Computed values

formula, space group, system, method, remark, result, observed
rhombohedral B₂KO₆RaY, R3m, -, r2SCAN+SOC, -, spin-orbit-induced spin splitting in the valence band 0.00 meV; spin splitting ΔCB 1 meV; spin-splitting coefficient αCB 0.06 eV Å, -
tetragonal Ba₄F₄IrRh₃Sb₄, I4̄2m, -, PBEsol+DMFT, -, largest long-lived d-shell local moment in the paramagnetic state 0.105 μB; maximum instantaneous local moment of a d shell 1.091 μB; quasiparticle mass enhancement 1.066, -
amorphous Ta61La39 oxide, -, -, r2SCAN+rVV10, a learned potential made the glass, mass density ρm 7.296 g/cm3; Young's modulus (Y) 87.5 GPa; average cation CN 6.35; mean bond distance 2.210 angstrom; E_form -3.35 eV/atom, -
rhombohedral AuBBa₂Pd₆, R3̄m, -, DFT (r2SCAN), -, absolute value of the nuclear quadrupole coupling constant of palladium 120 MHz; highest-frequency Pd NQR line 35.2 MHz; EFG asymmetry (B) 0.00, -
monoclinic Nb₂O₄Ti, Pm, -, r2SCAN+U, the magnetic order is undecided, magnetic moment 0.1 μB per atom, -
tetragonal BaGa₄, I4/mmm, -, DFT (r2SCAN), -, energy below which phonons contribute half of the electrical resistivity at 77 K 11 meV, -
Ta2Co6B, Fm-3m, -, "PBEsol, quasi-harmonic to first order", -, "orientationally averaged linear TEC α at room temperature (GGA-PBEsol) 7.4 10⁻⁶/K; mean linear CTE (300–1000 K, PBEsol) 8.1 10⁻⁶/K; Grüneisen γ (PBEsol, 300 K) 1.81; αV BT (300 K, PBEsol) 6.04 MPa/K", -
Ti3Pt4, I4/mmm, -, DFT (PBEsol), -, mean atomic volume 16 Å3/atom, -
monoclinic Li₂STe₃Tl₂, C2, +0.5% isotropic strain within the (001) plane, MACE-MPA-0 (machine-learned potential), -, lowest q = 0 optical phonon frequency ν_opt (minus sign if imaginary) 34.39 1/cm, -
YInO3, P63cm, -, hybrid DFT (HSE06), -, computed band-gap energy 3.6 eV, "band gap = 3.8 eV (powder, diffuse reflectance edge)"
hexagonal CuSbSr, P6₃/mmc, Sn(Sb) defect, r2SCAN+rVV10 with HSE06 band edges, -, E(0/-1) - E_VBM 0.01 eV; E_CBM - E(0/-1) 0.40 eV, -
monoclinic I₆Li₃Sc, C2, -, r2SCAN+rVV10, -, electron mass 8° off the a-axis 2.8 m_e; electron effective mass along b 3.9 m_e; electron m* at 8° relative to the a–b plane normal 4.1 m_e, -
rhombohedral Ge₂N₇Ti₄, R3̄m, -, DFT (r2SCAN), -, mean atomic volume 11 Å3/atom, -
orthorhombic NbP₂Se₇, Pmc2₁, -, r2SCAN+rVV10, -, enthalpy of formation -0.4 eV/atom, -
Mg5PdAg4, P4/mmm, -, DFT (r2SCAN), "metallic, and in good metals electrons carry most of the heat", "electronic thermal conductivity from the Wiedemann–Franz law at room temperature 160 W/(m K); B/G ratio 2.43; compressional wave velocity 4.33 km s⁻¹; shear-wave speed cs 2.23 km s⁻¹; Debye-averaged speed of sound 2.50 km s⁻¹; Debye temperature 286 K; κL,min 0.72 W/(m K)", -
orthorhombic MgNSr, Cmcm, "(010) surface plane, top layer Sr, then N", r2SCAN+rVV10, -, "Sr surface-atom displacement along the outward normal, referenced to the slab center -0.04 angstrom", -